At the r²SCAN+rVV10 level, cesium mercury telluride (Cs<sub>2</sub>HgTe) (Fm-3m) shows a formation energy per atom of -0.9 eV atom⁻¹.

According to DFT-r2SCAN, La2Pt4Sn3Bi (P-4m2) has a formation energy per atom of -0.9 eV atom⁻¹.

At the DFT-PBEsol level, rubidium iridium oxide (Rb<sub>4</sub>IrO<sub>4</sub>) (C2/m) shows a formation energy per atom of -1.2 eV atom⁻¹.

According to DFT-PBEsol, rhombohedral LaFeO3 (R-3c) (remark: doubtful) has a formation energy per atom of -2.5 eV atom⁻¹. Measurements on LaFeO3 (Pnma) find a formation enthalpy of -1351 kJ/mol, or -2.801 eV/atom (compiled experimental thermochemistry).

According to DFT-r2SCAN, sodium calcium plutonium oxide (Na<sub>2</sub>Ca<sub>3</sub>PuO<sub>6</sub>) (C2/m) has a formation energy per atom of -2.9 eV atom⁻¹.

At the r²SCAN+SOC level, intermetallic TaW<sub>2</sub>Mo<sub>5</sub> (I4/mmm) shows a formation energy per atom of -0.1 eV atom⁻¹.

According to r²SCAN+rVV10, sodium silver mercury chloride (NaAgHgCl<sub>4</sub>) (Imma) has a formation energy per atom of -1.1 eV atom⁻¹.

According to r²SCAN+rVV10, CsBiGeTe3 (P21/m) has a formation energy per atom of -0.5 eV atom⁻¹.

According to PET-OMat-S (machine-learned potential), intermetallic Rh<sub>3</sub>Ni<sub>4</sub> (C2/m) has a formation energy per atom of 0.0 eV atom⁻¹.

At the DFT-r2SCAN level, intermetallic Ca<sub>2</sub>YGa<sub>4</sub> (Immm) shows a formation energy per atom of -0.6 eV atom⁻¹.

At the DFT-r2SCAN level, gamma-Y<sub>2</sub>Si<sub>2</sub>O<sub>7</sub> (P2<sub>1</sub>/c) shows a formation energy per atom of -3.5 eV atom⁻¹.

According to optB88-vdW, intermetallic TiAu<sub>2</sub> (I4/mmm) has a formation energy per atom of -0.5 eV atom⁻¹.

According to DFT-PBEsol, intermetallic Zr<sub>5</sub>RuAl<sub>4</sub> (P4/mmm) has a formation energy per atom of -0.4 eV atom⁻¹.

According to rVV10, SnTeS<sub>4</sub> (C2/m) has a formation energy per atom of -0.3 eV atom⁻¹.

According to DFT-r2SCAN, Hf4SnC3 (P63/mmc) has a formation energy per atom of -1.0 eV atom⁻¹.

At the r²SCAN+rVV10 level, Ga<sub>4</sub>TeSe<sub>3</sub> (P6<sub>3</sub>mc) shows a formation energy per atom of -0.6 eV atom⁻¹.